Formula  Symmetry  Case  Method  Atomic volume [A^3/atom]  experimental value
ScAgSn  P-6m2  -  AM05  20.4  ScAgSn (P-62m): volume 20.94 Å³/atom (293 K, diffraction)
ScTi3  Pmm2  -  DFT-r2SCAN  18.9  -
Li12MnO7  R-3m  -  r2SCAN+U  8.2  -
CuCo2Al3  P4/mmm  -  HISS  11.6  -
RaGe  Cmcm  -  DFT-r2SCAN  35.8  -
Ba2RhAu  Amm2  -  DFT-r2SCAN  30.9  -
Ba3Tb2P4S16  Pbcn  -  rVV10  25.2  volume 24.74 Å³/atom (293 K, diffraction)
Rb2NaInH6  Fm-3m  -  DFT-r2SCAN  15.8  -
La3Ag4P4O2  I4/mmm  -  DFT-r2SCAN  19.2  -
LiTaO2  P3m1  P3m1 ordered phase, 25% dissimilar pairs  DFT-PBEsol  9.5  -
Sr3ScRu2O9  P21/c  -  DFT-r2SCAN  12.5  -
Sr4CuAuAs2  I4mm  -  SevenNet-l3i5 (machine-learned potential)  28.3  -
KTlInTiCl6  R3  +2% (11-20) biaxial strain  DFT-HSE06  31.6  -
GaVO4  P3121  -  DFT-HSE06  16.7  -
Y4CoNi3  Pmm2  -  DFT-r2SCAN  20.4  -
Pt2PdGa  P4/mmm  -  LAK  15.7  -